Simulation summary

Task: estimate the HSE06 result for tetragonal AgGa2NaO4 (I-4).
Answer: calculated band gap 2.5 eV

Q: What does HSE06 give for rhombohedral C2NbY (R-3m)?
A: The calculated band gap is 0.0 eV.

Q: What does r²SCAN+D3(BJ) give for rhombohedral AlGaS3 (R32)?
A: The calculated band gap is 1.7 eV.

Q: What does TASK give for orthorhombic TiSiO4 (titanium orthosilicate) (C2221)?
A: The calculated band gap is 5.1 eV.

Task: estimate the r2SCAN result for rhombohedral Cd5STe4 (R3m) (uniaxial [1-100] strain of -0.8%).
Answer: calculated band gap 0.7 eV

Task: estimate the HSE06 result for tetragonal Mg5STe4 (I-4m2).
Answer: calculated band gap 3.1 eV

Task: estimate the CAM-B3LYP result for trigonal S2Sc2Te (P-3m1).
Answer: calculated band gap 4.3 eV

Q: What does HSE06 give for rhombohedral Cl3RbSr (R-3)?
A: The calculated band gap is 6.6 eV.

Q: What does HISS give for the (100) surface of UAsS (P4/nmm) (7.6 Å film)?
A: The calculated band gap is 0.0 eV.
Experimentally, bulk UAsS (P4/nmm) has a band gap of 0 eV (a metal, no gap).

Task: estimate the r2SCAN result for monoclinic O5PTc (C2/c).
Answer: calculated band gap 0.2 eV

Task: estimate the HSE06 result for orthorhombic CaMgSi (calcium magnesium silicide) (Pnma).
Answer: calculated band gap 0.3 eV
When it is measured, the band gap is 0.26 eV (photoemission).

Q: What does HSE06 give for triclinic KCmCl4 (P-1)?
A: The calculated band gap is 5.9 eV.

Task: estimate the HSE06 result for monoclinic Mg2O8Sn3 (C2/m).
Answer: calculated band gap 4.2 eV

Q: What does HSE06 give for rhombohedral ErPm3S8Tl4 (R-3m) (remark: 4f levels left out)?
A: The calculated band gap is 2.1 eV.

Q: What does PBEsol give for perovskite BiO3Sr (strained +2.25% in shear between [100] and [010])?
A: The calculated band gap is 0.4 eV.

Task: estimate the AM05 result for tetragonal AgNi2Pt2Ru3 (I4mm).
Answer: calculated band gap 0.0 eV